{"compound": "rhombohedral LiZnN", "space_group": "R3m", "method": "r2SCAN", "energy of formation [eV/atom]": -0.21, "lab value": "LiZnN (F-43m): formation enthalpy = -137 kJ/mol (powder, high-temperature oxide melt drop solution calorimetry)"}
{"compound": "tetragonal FeSn4", "space_group": "P4/mmm", "method": "r2SCAN", "redness a* less yellowness b*": 1.0}
{"compound": "orthorhombic Y2NiP", "space_group": "Amm2", "method": "r2SCAN", "nearest neighbours (Ni–P) [Å]": 2.47, "nearest neighbours (Y–Ni) [Å]": 2.88, "nearest neighbours (Y–P) [Å]": 2.88}
{"compound": "monoclinic SiSn", "space_group": "C2/c", "method": "r2SCAN", "volume [Å³/atom]": 26.8}
{"compound": "Cd4TeS3", "space_group": "R3m", "method": "r²SCAN + SOC", "remark": "The undoped crystal's own electrons and holes change the coefficient by 10 μV/K or more up to 10¹⁹ per cm³ at 300 K, up to 10¹⁹ at 600 K and up to 10²⁰ at 900 K, and the second set's often at heavier doping and lower temperature too. Those values, of which some even have their sign reversed, hang on the gap, and on giving electrons and holes the same relaxation time. r2SCAN usually makes a gap too narrow. HSE06 gives these bands a gap of 0.37 eV", "undoped Seebeck coefficient (300 K) [μV/K]": -24, "undoped Seebeck coefficient (600 K) [μV/K]": -43, "undoped Seebeck coefficient (900 K) [μV/K]": -56}
{"compound": "I-43d Sc4C3(100) on R-3c Ga2O3(01-12)", "method": "r²SCAN+rVV10 with HSE06 band edges", "valence offset (film less substrate) [eV]": 4.00, "conduction offset (film less substrate) [eV]": 0.337}
{"compound": "hexagonal Fe3Al2Ge", "space_group": "P63/mmc", "method": "r2SCAN", "shear modulus [GPa]": 75.3, "Young's modulus [GPa]": 192, "Poisson ratio": 0.28, "density [g/cm³]": 6.22, "hydrostatic bulk modulus [GPa]": 143, "universal anisotropy index": 0.45}
{"compound": "ErMn2Ge2", "space_group": "I4/mmm", "method": "r2SCAN", "shear modulus [GPa]": 49.2, "Young's modulus [GPa]": 124, "Poisson ratio": 0.26, "density [g/cm³]": 7.91, "hydrostatic bulk modulus [GPa]": 87.0, "universal anisotropy index": 0.01}
{"compound": "c-In2O3", "system": "Ge_{In}-C_{O}", "method": "HSE06", "remark": "shallow levels aren't counted", "lowest stable charge [e]": 3}
{"compound": "orthorhombic KSi2BO6", "space_group": "P212121", "method": "r2SCAN", "electron mass (along a) [m_e]": 0.53, "electron mass (along b) [m_e]": 0.53, "electron mass (along c) [m_e]": 0.54}
{"compound": "tetragonal Na3WO4Cl", "space_group": "P4/nmm", "system": "P_{O} defect, 1 in 16", "method": "CAM-B3LYP", "computed gap between filled and empty levels [eV]": 4.576, "net spin moment of the cell [μB]": 1, "largest spin moment on one atom [μB]": 0.441}
{"compound": "tetragonal Sr3Cu2Sc2O5S2", "space_group": "I4/mmm", "method": "HSE06", "computed least direct gap [eV]": 3.05, "computed band gap with spin-orbit coupling [eV]": 3.04, "density [g/cm³]": 4.81, "energy above competing phases [meV/atom]": 25, "lab value": "band gap = 3.11 eV (powder, diffuse reflectance)"}
{"compound": "tetragonal CsLaSe4", "space_group": "P4/nbm", "method": "r²SCAN+rVV10", "electron density of states mass [m_e]": 2.0, "effective density of conduction states at 300 K [per cm³]": 7.1e+19, "distance to the next conduction band [eV]": 0.20, "hole mass [m_e]": 0.62, "hole density of states mass [m_e]": 1.3, "effective density of valence states at 300 K [per cm³]": 3.9e+19}
{"compound": "orthorhombic BaGeN2", "space_group": "Cmce", "method": "r2SCAN", "mean phonon frequency (Ba) [cm-1]": 96, "mean phonon frequency (Ge) [cm-1]": 269, "mean phonon frequency (N) [cm-1]": 477}
{"compound": "orthorhombic CsBaVF6", "space_group": "Imma", "method": "HSE06", "computed band gap [eV]": 3.83}
{"compound": "orthorhombic GaAl4P5", "space_group": "Imm2", "system": "electron carriers", "method": "HSE06 + SOC", "Seebeck coefficient at 600 K (doping 1e+18 per cm³) [μV/K]": -553, "Seebeck coefficient at 600 K (doping 1e+19 per cm³) [μV/K]": -356, "Seebeck coefficient at 600 K (doping 1e+20 per cm³) [μV/K]": -172, "Seebeck coefficient at 600 K (doping 1e+21 per cm³) [μV/K]": -59}
{"compound": "orthorhombic MnIrGe", "space_group": "Pnma", "method": "r²SCAN + SOC", "magnetic anisotropy constant [MJ/m³]": 1.41, "magnetic anisotropy energy [meV per magnetic atom]": 0.40, "magnetic anisotropy field [T]": 3.5, "magnetic hardness parameter": 1.30, "bound on the energy product [kJ/m³]": 209, "spin magnetisation [T]": 1.03}
{"compound": "monoclinic MgCdTe2", "space_group": "Cm", "system": "V_{Cd} defect, site 2a at 0.75 0 0.25", "method": "r²SCAN+rVV10 with HSE06 band edges", "unpaired electrons (charge +2)": 0.00, "unpaired electrons (charge -1)": 1, "unpaired electrons (charge -2)": 0.00}
{"compound": "monoclinic PdInTiTe3", "space_group": "P21/m", "method": "r²SCAN+rVV10", "reflectance (450 nm) [%]": 46, "reflectance (550 nm) [%]": 48, "reflectance (633 nm) [%]": 48, "reflectance (650 nm) [%]": 48}
{"compound": "orthorhombic H6CoN2Cl2", "space_group": "Imma", "method": "PBEsol", "lattice constant a [Å]": 7.149, "lattice constant b [Å]": 7.697, "lattice constant c [Å]": 7.683, "lab value": "a = 7.403, b = 7.991, c = 8 Å (diffraction, on the paper's own axes)"}
{"compound": "delafossite CuAlO2", "space_group": "R-3m", "method": "r²SCAN+U", "bulk modulus [GPa]": 185, "lab value": "bulk modulus = 200 GPa (high-pressure X-ray diffraction)"}
{"compound": "HfTaC2", "space_group": "R-3m", "system": "(10-14) surface", "method": "r2SCAN", "surface energy [J/m2]": 1.75}
{"compound": "cubic Mn2Ir6B", "space_group": "Fm-3m", "method": "r2SCAN", "states at Fermi level with spin-orbit coupling [per eV per atom]": 0.77, "cohesive energy with spin-orbit coupling [eV/atom]": 5.91}
{"compound": "Ga0.933B0.067N", "space_group": "P63mc", "system": "random mixed crystal", "method": "r2SCAN", "energy of formation [eV/atom]": -0.64}